Computed values

Within DFT-r2SCAN, tetragonal LiSr<sub>2</sub>CoN<sub>2</sub> (space group No. 136) (temp. 600 K) is found to have a lattice component of thermal conductivity (κ<sub>l</sub>) of 4.2 W/m-K, a lattice thermal conductivity κ<sub>l</sub> in the absence of isotopic disorder of 4.2 W/m-K, a polycrystalline lattice thermal conductivity (100 nm grain size) of 3.3 W/m-K, a phononic thermal diffusivity of 1.9 mm²/s, an isochoric heat capacity per unit volume of 2.23 MJ/(m³ K) and a heat-capacity-weighted anharmonic linewidth-to-frequency ratio in percent of 4.3.
Within r²SCAN+U, rhombohedral CoSi(BO<sub>3</sub>)<sub>2</sub> (space group No. 148) (temp. 600 K) is found to have a lattice component of thermal conductivity (κ<sub>l</sub>) of 9.8 W/m-K, a lattice thermal conductivity κ<sub>l</sub> in the absence of isotopic disorder of 9.9 W/m-K, a polycrystalline lattice thermal conductivity (100 nm grain size) of 7.6 W/m-K, a phononic thermal diffusivity of 2.4 mm²/s, an isochoric heat capacity per unit volume of 4.13 MJ/(m³ K) and a heat-capacity-weighted anharmonic linewidth-to-frequency ratio in percent of 1.8.
Within DFT-r2SCAN, orthorhombic LaSb<sub>3</sub>O<sub>9</sub> (space group No. 63) (temp. 600 K) is found to have a κ<sub>L</sub> along a of 4.4 W/m-K, a LTC along the b-axis of 3.6 W/m-K and a lattice thermal conductivity along the c axis of 2.8 W/m-K.
Within r²SCAN+U, NdMn2O5 (space group Pbam) (at 300 K) is found to have a κ<sub>L</sub> along a of 10 W/m-K, a LTC along the b-axis of 14 W/m-K and a lattice thermal conductivity along the c axis of 16 W/m-K.
Mn5O9F (space group P1) (at 300 K) was studied in r²SCAN+U+rVV10, where its lattice component of thermal conductivity (κ<sub>l</sub>) equals 36 W/m-K, its lattice thermal conductivity κ<sub>l</sub> in the absence of isotopic disorder equals 36 W/m-K, its polycrystalline lattice thermal conductivity (100 nm grain size) equals 20 W/m-K, its phononic thermal diffusivity equals 13 mm²/s, its isochoric heat capacity per unit volume equals 2.74 MJ/(m³ K) and its heat-capacity-weighted anharmonic linewidth-to-frequency ratio in percent equals 0.58.
tetragonal PrZnSbO (space group No. 129) (temp. 300 K) was studied in DFT-r2SCAN, where its lattice component of thermal conductivity (κ<sub>l</sub>) equals 3.6 W/m-K, its lattice thermal conductivity κ<sub>l</sub> in the absence of isotopic disorder equals 3.6 W/m-K, its polycrystalline lattice thermal conductivity (100 nm grain size) equals 2.6 W/m-K, its phononic thermal diffusivity equals 2.0 mm²/s, its isochoric heat capacity per unit volume equals 1.80 MJ/(m³ K) and its heat-capacity-weighted anharmonic linewidth-to-frequency ratio in percent equals 2.4.
monoclinic LiFeGe<sub>2</sub>O<sub>6</sub> (space group No. 15) (temp. 300 K) was studied in r²SCAN+U, where its lattice component of thermal conductivity (κ<sub>l</sub>) equals 6.0 W/m-K, its lattice thermal conductivity κ<sub>l</sub> in the absence of isotopic disorder equals 6.0 W/m-K, its polycrystalline lattice thermal conductivity (100 nm grain size) equals 4.2 W/m-K, its phononic thermal diffusivity equals 2.2 mm²/s, its isochoric heat capacity per unit volume equals 2.77 MJ/(m³ K) and its heat-capacity-weighted anharmonic linewidth-to-frequency ratio in percent equals 2.5.
Within DFT-r2SCAN, CuHg2AlS4 (space group I-4) (at 300 K) is found to have a κ<sub>L</sub> along a of 0.97 W/m-K, a LTC along the b-axis of 0.97 W/m-K and a lattice thermal conductivity along the c axis of 0.86 W/m-K.
Within DFT-r2SCAN, monoclinic MnV<sub>2</sub>Se<sub>4</sub> (space group No. 12) (temp. 600 K) is found to have a κ<sub>L</sub> along a of 1.6 W/m-K, a LTC along the b-axis of 2.7 W/m-K and a lattice thermal conductivity along the c axis of 2.2 W/m-K.
orthorhombic AgNi<sub>2</sub>CoF<sub>8</sub> (space group No. 65) (temp. 300 K) was studied in r²SCAN+U, where its lattice component of thermal conductivity (κ<sub>l</sub>) equals 4.5 W/m-K, its lattice thermal conductivity κ<sub>l</sub> in the absence of isotopic disorder equals 4.5 W/m-K, its polycrystalline lattice thermal conductivity (100 nm grain size) equals 3.9 W/m-K, its phononic thermal diffusivity equals 1.5 mm²/s, its isochoric heat capacity per unit volume equals 2.97 MJ/(m³ K) and its heat-capacity-weighted anharmonic linewidth-to-frequency ratio in percent equals 3.7.
Within DFT-r2SCAN, monoclinic CuNb<sub>2</sub>O<sub>6</sub> (copper niobate) (space group No. 5) (temp. 300 K) is found to have a κ<sub>L</sub> along a of 1.8 W/m-K, a LTC along the b-axis of 2.2 W/m-K and a lattice thermal conductivity along the c axis of 2.6 W/m-K.
tetragonal MnSnO<sub>4</sub> (space group No. 119) (temp. 300 K) was studied in r²SCAN+U, where its κ<sub>L</sub> along a equals 16 W/m-K, its LTC along the b-axis equals 16 W/m-K and its lattice thermal conductivity along the c axis equals 10 W/m-K.
Within DFT-r2SCAN, Al2O3 (space group Pbcn) (at 600 K) is found to have a lattice component of thermal conductivity (κ<sub>l</sub>) of 9.8 W/m-K, a lattice thermal conductivity κ<sub>l</sub> in the absence of isotopic disorder of 9.9 W/m-K, a polycrystalline lattice thermal conductivity (100 nm grain size) of 8.3 W/m-K, a phononic thermal diffusivity of 2.2 mm²/s, an isochoric heat capacity per unit volume of 4.40 MJ/(m³ K) and a heat-capacity-weighted anharmonic linewidth-to-frequency ratio in percent of 2.1.
Within DFT-r2SCAN, hexagonal Sr<sub>2</sub>Zn<sub>2</sub>Sb<sub>2</sub>O (space group No. 194) (temp. 300 K) is found to have a lattice component of thermal conductivity (κ<sub>l</sub>) of 3.5 W/m-K, a lattice thermal conductivity κ<sub>l</sub> in the absence of isotopic disorder of 3.5 W/m-K, a polycrystalline lattice thermal conductivity (100 nm grain size) of 2.7 W/m-K, a phononic thermal diffusivity of 2.2 mm²/s, an isochoric heat capacity per unit volume of 1.62 MJ/(m³ K) and a heat-capacity-weighted anharmonic linewidth-to-frequency ratio in percent of 1.9.
hexagonal CaO (calcia) (space group No. 194) (temp. 300 K) was studied in DFT-r2SCAN, where its κ<sub>L</sub> along a equals 32 W/m-K, its LTC along the b-axis equals 32 W/m-K and its lattice thermal conductivity along the c axis equals 64 W/m-K. Experiment gives CaO (Fm-3m) a thermal conductivity of 13.9 W/(m K) (ceramic, pore-free) and a thermal conductivity of 30 W/(m K) (300 K).
Within DFT-r2SCAN, BaCa2O3 (space group P-3m1) (at 300 K) is found to have a κ<sub>L</sub> along a of 4.3 W/m-K, a LTC along the b-axis of 4.3 W/m-K and a lattice thermal conductivity along the c axis of 3.3 W/m-K.
Ca2CdAs2 (space group Cmc21) (at 600 K) was studied in r²SCAN+rVV10, where its lattice component of thermal conductivity (κ<sub>l</sub>) equals 1.1 W/m-K, its lattice thermal conductivity κ<sub>l</sub> in the absence of isotopic disorder equals 1.1 W/m-K, its polycrystalline lattice thermal conductivity (100 nm grain size) equals 0.87 W/m-K, its phononic thermal diffusivity equals 0.65 mm²/s, its isochoric heat capacity per unit volume equals 1.63 MJ/(m³ K) and its heat-capacity-weighted anharmonic linewidth-to-frequency ratio in percent equals 4.9.
orthorhombic Ho<sub>2</sub>HfS<sub>5</sub> (space group No. 62) (temp. 600 K) was studied in DFT-r2SCAN, where its lattice component of thermal conductivity (κ<sub>l</sub>) equals 1.6 W/m-K, its lattice thermal conductivity κ<sub>l</sub> in the absence of isotopic disorder equals 1.7 W/m-K, its polycrystalline lattice thermal conductivity (100 nm grain size) equals 1.3 W/m-K, its phononic thermal diffusivity equals 0.81 mm²/s, its isochoric heat capacity per unit volume equals 2.03 MJ/(m³ K) and its heat-capacity-weighted anharmonic linewidth-to-frequency ratio in percent equals 4.2.
Ba3CeZrS6 (space group R-3c) (at 300 K) was studied in r²SCAN+rVV10, where its κ<sub>L</sub> along a equals 1.6 W/m-K, its LTC along the b-axis equals 1.6 W/m-K and its lattice thermal conductivity along the c axis equals 2.6 W/m-K.
Within r²SCAN+rVV10, rhombohedral Zn<sub>4</sub>TeSe<sub>3</sub> (space group No. 160) (temp. 300 K) is found to have a κ<sub>L</sub> along a of 13 W/m-K, a LTC along the b-axis of 13 W/m-K and a lattice thermal conductivity along the c axis of 10 W/m-K.
Within DFT-r2SCAN, triclinic Ba<sub>2</sub>PN<sub>3</sub> (space group No. 2) (temp. 300 K) is found to have a lattice component of thermal conductivity (κ<sub>l</sub>) of 1.8 W/m-K, a lattice thermal conductivity κ<sub>l</sub> in the absence of isotopic disorder of 1.8 W/m-K, a polycrystalline lattice thermal conductivity (100 nm grain size) of 1.5 W/m-K, a phononic thermal diffusivity of 1.0 mm²/s, an isochoric heat capacity per unit volume of 1.80 MJ/(m³ K) and a heat-capacity-weighted anharmonic linewidth-to-frequency ratio in percent of 3.1.
trigonal CoGeTeO<sub>6</sub> (space group No. 163) (temp. 600 K) was studied in r²SCAN+U, where its lattice component of thermal conductivity (κ<sub>l</sub>) equals 6.0 W/m-K, its lattice thermal conductivity κ<sub>l</sub> in the absence of isotopic disorder equals 6.0 W/m-K, its polycrystalline lattice thermal conductivity (100 nm grain size) equals 4.5 W/m-K, its phononic thermal diffusivity equals 1.7 mm²/s, its isochoric heat capacity per unit volume equals 3.49 MJ/(m³ K) and its heat-capacity-weighted anharmonic linewidth-to-frequency ratio in percent equals 2.5.
Within r²SCAN+rVV10, orthorhombic Ba<sub>3</sub>AlAs<sub>3</sub> (space group No. 64) (temp. 300 K) is found to have a κ<sub>L</sub> along a of 1.1 W/m-K, a LTC along the b-axis of 1.1 W/m-K and a lattice thermal conductivity along the c axis of 1.2 W/m-K.
monoclinic CaTe<sub>2</sub>O<sub>5</sub> (space group No. 14) (temp. 300 K) was studied in DFT-r2SCAN, where its κ<sub>L</sub> along a equals 1.4 W/m-K, its LTC along the b-axis equals 1.1 W/m-K and its lattice thermal conductivity along the c axis equals 1.8 W/m-K.
monoclinic Sr<sub>2</sub>CaPtO<sub>6</sub> (space group No. 14) (temp. 600 K) was studied in DFT-r2SCAN, where its lattice component of thermal conductivity (κ<sub>l</sub>) equals 1.4 W/m-K, its lattice thermal conductivity κ<sub>l</sub> in the absence of isotopic disorder equals 1.4 W/m-K, its polycrystalline lattice thermal conductivity (100 nm grain size) equals 1.2 W/m-K, its phononic thermal diffusivity equals 0.50 mm²/s, its isochoric heat capacity per unit volume equals 2.83 MJ/(m³ K) and its heat-capacity-weighted anharmonic linewidth-to-frequency ratio in percent equals 6.8.
Within r²SCAN+rVV10, trigonal Mn<sub>2</sub>PS<sub>6</sub> (space group No. 162) (temp. 600 K) is found to have a κ<sub>L</sub> along a of 22 W/m-K, a LTC along the b-axis of 22 W/m-K and a lattice thermal conductivity along the c axis of 1.3 W/m-K.
orthorhombic InAlSeS<sub>2</sub> (space group No. 36) (temp. 300 K) was studied in r²SCAN+rVV10, where its κ<sub>L</sub> along a equals 6.8 W/m-K, its LTC along the b-axis equals 1.1 W/m-K and its lattice thermal conductivity along the c axis equals 6.1 W/m-K.
Within DFT-r2SCAN, tetragonal SrAg<sub>2</sub>V<sub>4</sub>O<sub>12</sub> (space group No. 125) (temp. 300 K) is found to have a κ<sub>L</sub> along a of 1.4 W/m-K, a LTC along the b-axis of 1.4 W/m-K and a lattice thermal conductivity along the c axis of 1.4 W/m-K.